Computed values

Task: estimate the r2SCAN+rVV10 result for La₄IrTe₃ (space group Cmmm).
Answer: crystal density 7.23 g/cm^3 and K 59.4 GPa

Q: What does r2SCAN+U give for ushkovite (MgFe₂(PO₄)₂(OH)₂·8H₂O)?
A: The V/N is 8.5 Å³ per atom.
In experiments on MgFe2(PO4)2(OH)2·8H2O (P-1), the volume is 8.58 Å³/atom (diffraction).

Task: estimate the HSE06 + SOC result for p-type conduction in MgHg₂Te₃ (space group Cc).
Answer: peak relaxation-time-normalized power factor at 300 K 5.6 ×10¹⁰ W/(m K² s), peak relaxation-time-normalized power factor at 600 K 16 ×10¹⁰ W/(m K² s) and peak relaxation-time-normalized power factor at 900 K 29 ×10¹⁰ W/(m K² s)

Q: What does r2SCAN meta-GGA give for Na3P3O6N3H3·H2O (space group C2)?
A: The calculated direct band gap is 5.62 eV.

Task: estimate the DD-RSH-CAM result for Ga on Be's site in wurtzite BeTe (space group P63mc) (remark: further charges may be stable).
Answer: E(-/+) - E_VBM 2.08 eV and E_CBM - E(-/+) 1.07 eV

Q: What does r2SCAN+rVV10 give for Fr₃ZnBr₅ (space group I4/mcm)?
A: The E_hull is 2 meV atom⁻¹, the crystal density is 5.30 g/cm^3 and the ΔEf with SOC is -1.722 eV per atom.

Q: What does r2SCAN+rVV10 give for the 119Sn Mössbauer spectrum of SnS (space group R3m)?
A: The Sn isomer shift δ (vs. CaSnO₃ or SnO₂) is 3.74 mm/s, the nuclear quadrupole splitting of Sn is 0.10 mm/s, the Sn-site Vzz is -1.27 ×10²¹ V/m² and the (Vxx − Vyy)/Vzz at the Sn site is 0.00.

Q: What does HSE06 hybrid DFT give for MoFe₃ (space group Pm3̄n)?
A: The calculated bandgap energy is 0.00 eV.

Task: estimate the r2SCAN meta-GGA result for Lu2Pd2Pb (space group P4/mbm).
Answer: interband ε2 at 3 eV 12 and interband ε2 at 5 eV 6.3

Task: estimate the HSE06 hybrid DFT result for Cs₂SnCl₂At₂ (space group I4/mmm) (at a pressure of 0.5 GPa).
Answer: calculated smallest direct gap 2.040 eV and directional harmonic mean hole mass ⟨1/mh*⟩⁻¹ 0.306 m_e

Q: What does r2SCAN+rVV10 give for WS4 (space group C2)?
A: The enthalpy of formation is -0.53 eV per atom.

Q: What does DFT (PBEsol) give for Zr3TiO8 (space group Pm) (remark: doubtful: two programs disagree under PBEsol)?
A: The 589 nm refractive index is 2.314.

Task: estimate the r2SCAN meta-GGA result for Sc₃PdAl₃Si₂ (space group P6̄2m).
Answer: mean Bader atomic volume of scandium 11.4 Å3, mean Bader atomic volume of palladium 31.2 Å3, mean Bader atomic volume of aluminum 9.8 Å3 and mean Bader atomic volume of silicon 29.3 Å3

Task: estimate the r2SCAN+rVV10 with HSE06 band edges result for the LaSF(001) (P4/nmm)/GeO₂(100) (P4₂/mnm) interface.
Answer: VBO (LaSF − GeO₂) 2.48 eV and CBO (LaSF − GeO₂) 1.09 eV

Task: estimate the r2SCAN meta-GGA result for Zr₆VNiO₂ (space group Amm2).
Answer: enthalpy of formation -1.29 eV per atom

Q: What does r2SCAN with HSE06 band edges give for a Si atom occupying a B lattice site in magnesium boron nitride (space group P4/mmm) (remark: further charges may be stable)?
A: The zero-phonon energy for hole capture at a centre of charge -2 is 1.09 eV, the Franck–Condon relaxation energy on hole trapping by the -2 charge state is 0.54 eV, the classical nonradiative hole-trapping barrier (defect charge -2 before capture) is 0.14 eV and the emission maximum assuming radiative hole capture by a center of charge -2 is 0.55 eV.